DFT results

compound  symmetry  case  measured  functional  remark  result
Hf₂VS₂Se₄  Cm  +2% biaxial strain in the (001) plane  -  PBEsol+DMFT  -  electronic specific heat coefficient 65.817 mJ/(mol K²)
Co₅Pd₂  C2/m  -  -  PBEsol+DMFT  -  electronic specific heat coefficient 178.29 mJ/(mol K²)
SrIr₂P₂  C2/c  -  -  DFT (r2SCAN)  -  formation energy relative to the convex hull 67 meV per atom; cohesive energy (E_coh) 5.53 eV/atom; N(EF) 0.25 per eV per atom; band-structure Sommerfeld coefficient γ_band 3.00 mJ/(mol K²); crystal density 9.16 g/cm^3; ΔEf with SOC -0.956 eV/atom
MnFeCoSb  F-43m  -  -  DFT (r2SCAN)  -  formation energy relative to the convex hull 242 meV per atom; cohesive energy (E_coh) 3.78 eV/atom; N(EF) 0.47 per eV per atom; band-structure Sommerfeld coefficient γ_band 4.40 mJ/(mol K²); crystal density 9.26 g/cm^3; ΔEf with SOC 0.019 eV/atom
zinc-blende manganese telluride (MnTe)  -  -  MnTe (P63/mmc): standard entropy = 92.8 J/(mol K) (powder, 298 K, EMF of concentration cells)  r2SCAN+rVV10  -  vibrational entropy at 50 K 17.6 J/(mol K); vibrational entropy at 100 K 38.0 J/(mol K); vibrational entropy at 200 K 67.0 J/(mol K); vibrational entropy at 298 K 85.8 J/(mol K); vibrational entropy at 600 K 119.8 J/(mol K); vibrational entropy at 1000 K 145.2 J/(mol K)
TiNi₂In₅  I4/mmm  -  -  DFT (r2SCAN)  -  formation energy relative to the convex hull 121 meV per atom; cohesive energy (E_coh) 3.37 eV/atom; N(EF) 0.35 per eV per atom; band-structure Sommerfeld coefficient γ_band 6.64 mJ/(mol K²); crystal density 8.50 g/cm^3
Ir₃Si  I4/mcm  -  density = 18.52 g/cm³ (SeTl type), formation enthalpy = -36.7 kcal/mol (298 K)  DFT (r2SCAN)  -  formation energy relative to the convex hull 29 meV per atom; cohesive energy (E_coh) 6.91 eV/atom; N(EF) 0.58 per eV per atom; band-structure Sommerfeld coefficient γ_band 5.44 mJ/(mol K²); crystal density 18.31 g/cm^3; ΔEf with SOC -0.376 eV/atom
LaRu4Sb12  Im-3  -  Sommerfeld coefficient = 46.9 mJ/(mol K²) (at low temperatures, by thermal-relaxation calorimetry, on a single crystal)  DFT (r2SCAN)  -  formation energy relative to the convex hull 0.0 meV per atom; cohesive energy (E_coh) 3.92 eV/atom; N(EF) 0.49 per eV per atom; band-structure Sommerfeld coefficient γ_band 19.4 mJ/(mol K²); crystal density 8.18 g/cm^3; ΔEf with SOC -0.412 eV/atom
Ca₂MnF₆  P-3m1  -  -  harmonic phonons (r2SCAN+U, with PBEsol+U's Born charges)  -  vibrational heat capacity Cv at 298 K from r2SCAN+U harmonic phonons 196.2 J/(mol K)
SnS₂ (tin disulfide)  Fd-3m  -  SnS2 (P-3m1): heat capacity = 70.11 J/(mol K) (298.15 K, evaluated compilation); SnS2 (berndtite, P-3m1): bulk modulus = 29 GPa (single crystal, linear P-V fit to 5 GPa, static compression); SnS2 (hexagonal, P-3m1): density = 4.5 g/cm³  DFT (r2SCAN)  -  V(300 K) 23.94 A^3/atom; ρ(300 K) 4.23 g/cm^3; static bulk modulus 45 GPa; 0 K bulk modulus 44 GPa; 300 K bulk modulus 44 GPa; Cp(300 K) 68.4 J/(mol K)
CrRuRh₆  P4/mmm  -  -  DFT (r2SCAN)  -  formation energy relative to the convex hull 22 meV per atom; cohesive energy (E_coh) 5.36 eV/atom; N(EF) 0.93 per eV per atom; band-structure Sommerfeld coefficient γ_band 17.60 mJ/(mol K²); crystal density 11.72 g/cm^3
CaFe₃Ge₂  P6₃/mmc  -  -  DFT (r2SCAN)  -  formation energy relative to the convex hull 50 meV per atom; cohesive energy (E_coh) 4.23 eV/atom; N(EF) 0.61 per eV per atom; band-structure Sommerfeld coefficient γ_band 8.64 mJ/(mol K²); crystal density 5.91 g/cm^3
Ti₆SiC₄  P6₃/mmc  double counting: fixed, bands: r2scan, kelvin: 600  -  r2SCAN+DMFT at 600 K with a fixed double counting  -  DMFT magnetic-ion character of the band-edge states (lesser of the two edge values, 0 if there is no gap or a broad band defines it) 0.00 %; electronic heat capacity coefficient by DMFT 11.4 mJ/(mol K²)
BaAuGe₂  Cmcm  -  -  DFT (r2SCAN)  -  formation energy relative to the convex hull 28 meV per atom; cohesive energy (E_coh) 3.87 eV/atom; N(EF) 0.40 per eV per atom; band-structure Sommerfeld coefficient γ_band 3.72 mJ/(mol K²); crystal density 8.04 g/cm^3; ΔEf with SOC -0.579 eV/atom
PdAgGa₄  Fddd  -  -  DFT (r2SCAN)  -  formation energy relative to the convex hull 60 meV per atom; cohesive energy (E_coh) 3.23 eV/atom; N(EF) 0.33 per eV per atom; band-structure Sommerfeld coefficient γ_band 4.62 mJ/(mol K²); crystal density 7.70 g/cm^3
melt-quenched amorphous SiO₂–Y₂O₃ (87 mol% SiO₂, 13 mol% Y₂O₃)  -  -  -  r2SCAN+rVV10  a learned potential made the glass  lattice vibrational entropy at room temperature 1.89 k_B per atom; zero-point vibrational energy (ZPVE) 95.6 meV per atom